1. V<sub>6</sub>O<sub>13</sub> (Fmmm, no. 69): r2SCAN+U (remark: metallic, and in good metals electrons carry most of the heat) bulk modulus divided by modulus of rigidity 2.69, v<sub>l</sub> 8.27 km s⁻¹, transverse elastic wave velocity v<sub>t</sub> 4.12 km s⁻¹, average speed of sound 4.62 km s⁻¹, Debye temperature 612 K, κ<sub>min</sub> 1.8 W m⁻¹ K⁻¹
2. Y3InO6 (R-3), holes: HSE06+SOC absolute Seebeck coefficient S(T = 300 K) at doping level N = 1e+18 cm⁻³ 745 μV K⁻¹, absolute Seebeck coefficient S(T = 300 K) at doping level N = 1e+19 cm⁻³ 546 μV K⁻¹, absolute Seebeck coefficient S(T = 300 K) at doping level N = 1e+20 cm⁻³ 348 μV K⁻¹, absolute Seebeck coefficient S(T = 300 K) at doping level N = 1e+21 cm⁻³ 150 μV K⁻¹
3. MnPS3 (C2/m): LAK cell parameter a 6.139 angstrom, cell length b 10.636 angstrom, c-axis lattice parameter 6.955 angstrom, unit cell parameter beta 106.90 deg; vs experiment: a = 6.083, b = 10.534, c = 6.801 Å (powder XRD refinement, on the paper's own axes)
4. SrCa<sub>2</sub>LaRh (P4/mmm, no. 123): DFT-PBEsol ρ<sub>0λ</sub> within the basal plane 22.35 10⁻¹⁶ Ω m², ρλ along the c-axis 21.77 10⁻¹⁶ Ω m², Poisson's ratio (Voigt–Reuss–Hill average) 0.272, speed of sound (longitudinal, polycrystalline) 3.735 km s⁻¹, v<sub>t</sub> (polycrystal) 2.090 km s⁻¹, θ<sub>D</sub> from the mean sound velocity 211.0 K